First-principles data

[SevenNet-l3i5 (machine-learned potential)] CaNi4O8 (R-3m), +0.5% biaxial strain in the (0001) plane: V/N = 12.3 Å^3/atom
[r2SCAN+rVV10] CsZnPuTe3 (Cmcm): V/N = 36.7 Å^3/atom
[r2SCAN] monoclinic Zn2La4N (No. 12): V/N = 26.1 Å^3/atom
[r2SCAN] rhombohedral AlCdAsSe (No. 160): V/N = 25.3 Å^3/atom
[PBE0] monoclinic osmium tetroxide (No. 15): V/N = 20.5 Å^3/atom [expt.: OsO4 (C2): volume 16.43 Å³/atom (diffraction)]
[PBE0] cubic potassium sulphide (No. 225): V/N = 33.9 Å^3/atom [expt.: volume 33.65 Å³/atom (diffraction)]
[HSEsol] kesterite ZnAg2GeS4: V/N = 20.9 Å^3/atom
[r2SCAN] Na4Pd2O (P4/nmm): V/N = 16.1 Å^3/atom